formula, symmetry, system, experiment, functional, remark, result
CuIn, R-3m, at p = 15 GPa, -, PBE, -, V/N 15.9 Å3/atom
Sc3PbN, Pm-3m, -, -, PBE, -, V/N 18.1 Å3/atom
TiMnFe, Cmcm, spin-restricted, -, r2SCAN, -, G 75 GPa; Young's modulus 204 GPa
Li3PS2Se2, P-421m, "(100) surface plane, 12.3 Å thick", -, LDA, -, conduction band minimum below the vacuum level 3.93 eV
La3AgSnS7, P63, -, -, r2SCAN, -, magnetic moment per atom 0.00 Bohr magnetons per atom
ReCoP, Pnma, -, -, BEEF-vdW, -, V/N 11.9 Å3/atom
AlBP2, P-4m2, -, -, PBEsol, -, K_0 116 GPa
Ti2Mn3Si, P63/mmc, spin-restricted, -, r2SCAN, -, theoretical density 6.37 g/cm3; energy of cohesion 4.25 eV per atom; total DOS at the Fermi energy 0.91 per eV per atom
ordered MgBr0.5Cl1.5, C2/m, "2D sheet, 2-layer stack", -, SevenNet-l3i5+D3(BJ) (machine-learned potential), -, cleaving energy 0.18 J/m^2
MgI2, -, "2D sheet, two monolayers stacked with a 180° twist, iodine above iodine", -, PBE+D3(BJ), -, interlayer binding energy E_b of the two sheets 0.140 J/m^2
h-BN, -, -, density 2.27 g/cm³ (h-BN), r2SCAN+D4, -, theoretical density 2.31 g/cm3; ΔE vs. competing phases -1248 meV per atom
antiperovskite Sc3InB, -, -, -, r2SCAN, -, transport spin polarization (negative if minority spins dominate) 0.0 %
zincblende ZnS, F-43m, -1.2% equibiaxial strain in (001), -, LDA, -, lowest Γ-point phonon frequency excluding acoustic modes (imaginary reported as negative) 299.0 cm-1
ordered CuI0.25Cl0.75, P-43m, -, -, PBEsol, -, theoretical density 4.971 g/cm3; ⟨d_NN⟩ 2.340 Å; unit cell dimension a 5.461 Å; average distance d_avg from I to the 4 nearest atoms 2.543 Å; average distance d_avg from Cl to the 4 nearest atoms 2.311 Å
MnFeO2(OH)2, Cc, -, -, r2SCAN+U, -, maximum altermagnetic splitting ΔE_max 0.25 eV; average altermagnetic (AM) splitting of opposite-spin bands 0.067 eV; energy gain of the most stable altermagnetic configuration over the lowest non-altermagnetic one 2.7 meV per magnetic atom
K3AuC14, P2, "wavelength: 633, thickness: 10", -, PBEsol, -, smallest principal value of ħω_p 0.53 eV; second-highest principal plasma energy divided by the highest 0.98; spectral width of the transparent region above the lowest plasmon frequency 0.60 eV; R at 633 nm 10 %; localized surface plasmon resonance quality factor −ε_1/ε_2 at 633 nm 0.00; CIELAB lightness 38
Cs3Tl(TeO3)2, P-3, -, -, HSE06 with spin-orbit coupling, -, "ΔE_valley (VBM, HSE06) 0.000 meV"
K2NbVO6, Amm2, -, -, r2SCAN, -, magnetic moment per atom 0.00 Bohr magnetons per atom
BaCd2Sb2, P-3m1, -, -, AM05, doubtful, D(E) averaged from about 0.2 eV below to about 0.2 eV above E_F 0.034 states/eV per atom
RuRhAl2, P4/mmm, periodic 2/2 multilayer, -, revPBE, -, formation energy per atom -0.90 eV per atom
Zn3In2Ge3N8, Pc, -, -, "r2SCAN, of the electrons alone, at long wavelengths", -, real part of the refractive index 2.466; birefringence 0.031
Cs2CeBr6, Fm-3m, -, -, r2SCAN+rVV10, -, theoretical density 4.43 g/cm3; ΔE vs. competing phases -59 meV per atom; energy of cohesion 3.64 eV per atom
antifluorite Li2Se, Fm-3m, at p = 6 GPa, -, PBEsol, without LO-TO splitting, ω_max(Γ) 416 cm-1
TiTa2MoP4, Pmm2, -, -, r2SCAN+rVV10, -, magnetic moment per atom 0.00 Bohr magnetons per atom
CsCl-type LiAg, Pm-3m, +1% equibiaxial strain in (110), -, PBEsol, -, lowest Γ-point phonon frequency excluding acoustic modes (imaginary reported as negative) 323.7 cm-1; total EPC strength λ 0.415; mean free path l_e of conduction electrons at 300 K 13.92 nm
"GaAs grown in a hydrogen ambient (10^−1 bar, 625 °C, anion share 0.5) with Be at a doping level of 10^17.2 cm⁻³ and given a post-growth anneal at 450 °C", -, -, -, VASP (PBEsol with hybrid band edges), -, log₁₀(p/cm⁻³) 17.17; common logarithm of the compensating charge per cubic centimetre 12.52; chemical potential excess over saturation -0.871 eV
Co3Al2Si2, Cmmm, -, -, r2SCAN, -, energy of cohesion 4.82 eV per atom
ScNi3Be2, P6/mmm, -, -, r2SCAN, -, K_0 159 GPa
RaSrI4, P212121, -, -, HSEsol, -, formation energy per atom -1.91 eV per atom
ordered Ga0.75Al0.25As, R3m, -, -, PBEsol, -, electron effective mass m* 0.04 m0
LiF, -, at p = 15 GPa, "LiF (Fm-3m) at ambient pressure: bulk modulus 69.8 GPa (298 K, adiabatic)", PET-OMAD-S (machine-learned potential), -, K_0 123 GPa
B2 MgAg, -, +4.5% equibiaxial strain in (001), unstrained MgAg (Pm-3m): volume 18.00 Å³/atom (diffraction), PBEsol, "doubtful: the k-mesh, or the interpolation on it, may be too coarse", V/N 18.4 Å3/atom